DFT results

InZr<sub>8</sub> (I4/mmm) by DFT-r2SCAN -> electrons outside the atoms per formula unit 0.09
InV<sub>2</sub> (I4/mmm) by DFT-r2SCAN -> field gradient Vzz (V) 2.45 ×10²¹ V/m², field gradient's asymmetry (V) 0.00, quadrupole coupling size (V) 3.08 MHz, highest NQR line (V) 0.660 MHz, field gradient Vzz (In) -11.8 ×10²¹ V/m², field gradient's asymmetry (In) 0.00
SnNi<sub>2</sub>Ce<sub>2</sub> (Immm) by DFT-r2SCAN -> mean Bader basin volume (Ce) 21.5 Å³, mean Bader basin volume (Ni) 17.8 Å³, mean Bader basin volume (Sn) 26.9 Å³
BiOI bilayer by r2SCAN+rVV10 -> work of separation 0.274 J/m², shear stiffness 14.6 GPa/nm, gap between the layers' outermost nuclei 3.13 Å
In<sub>2</sub>La<sub>5</sub>Se<sub>2</sub> (Cmce) by r2SCAN+rVV10 -> electrons per atom (filled shells, La 5d) 2.2, band centre from the Fermi level (filled shells, La 5d) -1.91 eV, electrons per atom (filled shells, La 4f) 0.1, band centre from the Fermi level (filled shells, La 4f) -1.63 eV, electrons per atom (filled shells, In 5s) 1.1, band centre from the Fermi level (filled shells, In 5s) -5.38 eV
beta-Si<sub>3</sub>N<sub>4</sub>, beryllium interstitial by r2SCAN, against HSE06's band edges -> defect's donor level, below the conduction-band bottom 1.33 eV, defect's acceptor level, above the valence-band top 4.91 eV, defect's deepest level, from the nearer band edge 2.85 eV
ZnTe (F-43m) by DFT (LDA) -> volume 27 Å³ per atom [experiment: volume 28.22 Å³/atom (diffraction)]
SnTi<sub>2</sub>O<sub>6</sub> (P2/c) by r2SCAN+rVV10 -> density 5.37 g/cm³, energy above competing phases 13 meV/atom, cohesive energy 6.27 eV/atom